## NaSbF4 (P21/c, Z = 4, diffraction)
Measured results
unit cell volume: 381.4 Å³, or 15.89 Å³ per atom

## Mg2As2O7 (C2/m, 22 atoms per cell, diffraction)
Measured results
unit cell volume: 258.9 Å³, or 11.77 Å³ per atom

## GdN (NaCl type, Fm-3m, 8 atoms per cell)
Measured results
unit cell volume: 124 Å³, or 15.49 Å³ per atom

## Ce(CO3)F (bastnäsite, P-62c, 36 atoms per cell)
Measured results
unit cell volume: 434.6 Å³, or 12.07 Å³ per atom

## RbAu5 (P6/mmm, Z = 1, diffraction)
Measured results
unit cell volume: 127.8 Å³, or 21.30 Å³ per atom

## MnSnPt (F-43m, Z = 4, diffraction)
Measured results
unit cell volume: 245.7 Å³, or 20.47 Å³ per atom

## Fe2Sn (P63/mmc, Z = 2, diffraction)
Measured results
unit cell volume: 80.69 Å³, or 13.45 Å³ per atom

## SrO (Fm-3m, Z = 4, diffraction)
Measured results
unit cell volume: 119.9 Å³, or 14.99 Å³ per atom

## FeSn2 (I4/mcm, Z = 4, diffraction)
Measured results
unit cell volume: 227.7 Å³, or 18.97 Å³ per atom

## Pd3Pb (Pm-3m, 4 atoms per cell, synthetic)
Measured results
unit cell volume: 64.96 Å³, or 16.24 Å³ per atom

## KSn3Au3 (Pmmn, 14 atoms per cell, 293 K, diffraction)
Measured results
unit cell volume: 331 Å³, or 23.64 Å³ per atom

## TaS2 (1T, P-3m1, 3 atoms per cell)
Measured results
unit cell volume: 57.34 Å³, or 19.11 Å³ per atom

## FePO4 (hexagonal, P3121, 18 atoms per cell)
Measured results
unit cell volume: 246.9 Å³, or 13.72 Å³ per atom

## AgI (miersite, sphalerite type, F-43m, Z = 4, 298 K, X-ray diffraction)
Measured results
unit cell volume: 274.2 Å³, or 34.27 Å³ per atom

## Mn2SiO4 (Pnma, 28 atoms per cell, diffraction)
Measured results
unit cell volume: 325.2 Å³, or 11.62 Å³ per atom

## Cu2Te (anti-CaF2 type, Fm-3m, Z = 4)
Measured results
unit cell volume: 228.1 Å³, or 19.01 Å³ per atom